Calculated properties

formula; space group; case; observed; theory; remark; result
Ba4Cl5F3; P-43m; -; -; DFT (PBEsol); -; "mean clamped-ion dielectric constant 2.806; mean long-wavelength refractive index 1.675; Δn (ne − no) 0.000"
Al2GaScN4; P4mm; -; -; DFT (PBEsol); doubtful; "mean clamped-ion dielectric constant 9.320; mean long-wavelength refractive index 3.053"
CsKH2F4; I422; -; -; DFT (PBEsol); -; "mean clamped-ion dielectric constant 2.040; mean long-wavelength refractive index 1.428; Δn (ne − no) -0.012"
hafnium diselenide; P21/c; (100) plane strained biaxially by +1%; unstrained HfSe2 (P-3m1): electronic permittivity = 8.05 (in the basal plane, infrared reflectivity), refractive index = 2.84; DFT (r2SCAN); doubtful; "mean clamped-ion dielectric constant 11.38; mean long-wavelength refractive index 3.373"
ordered In0.5Al0.5N; P3m1; -; -; DFT (PBEsol); doubtful; mean clamped-ion dielectric constant 6.370
Ba2YNbO6; Fm-3m; -; -; DFT (PBE); -; "mean clamped-ion dielectric constant 4.806; mean long-wavelength refractive index 2.192; Δn (ne − no) 0.000"
CdBeSSe; P3m1; -; -; DFT (PBEsol); doubtful; "mean clamped-ion dielectric constant 6.771; mean long-wavelength refractive index 2.602"
B3 beryllium telluride; -; +2.25% biaxial strain in (001), no Poisson relaxation; "unstrained BeTe (F-43m): refractive index = 2.65 (at 589 nm); unstrained BeTe (zinc blende, F-43m): electronic permittivity = 7 (298 K, infrared reflection)"; DFT (PBE); -; "mean clamped-ion dielectric constant 7.459; mean long-wavelength refractive index 2.731; Δn (ne − no) -0.027"
cubic BZO; -; -; electronic permittivity = 4; DFT (PBEsol); -; "mean clamped-ion dielectric constant 4.944; mean long-wavelength refractive index 2.224; Δn (ne − no) 0.000"
zinc-blende gallium(III) phosphide; -; -; electronic permittivity = 9.1 (cubic), refractive index = 3.02; DFT (PBEsol); -; "mean clamped-ion dielectric constant 10.77; mean long-wavelength refractive index 3.282; Δn (ne − no) 0.000"
ordered Hf0.5Ti0.5O2; P21212; under +4.5% shear between [100] and [010]; Hf0.5Ti0.5O2 (orthorhombic, Pbcn): refractive index = 2.2 (film, at 550 nm, annealed, XPS Hf:Ti 0.38:0.62); DFT (PBEsol); -; "mean clamped-ion dielectric constant 6.119; mean long-wavelength refractive index 2.474"
tetragonal perovskite PTO; -; (001) plane strained biaxially by +1.6%; unstrained PbTiO3 (P4mm): electronic permittivity = 6.25, refractive index = 2.668 (ceramic, at 633 nm); DFT (PBEsol); -; "mean clamped-ion dielectric constant 7.475; mean long-wavelength refractive index 2.734"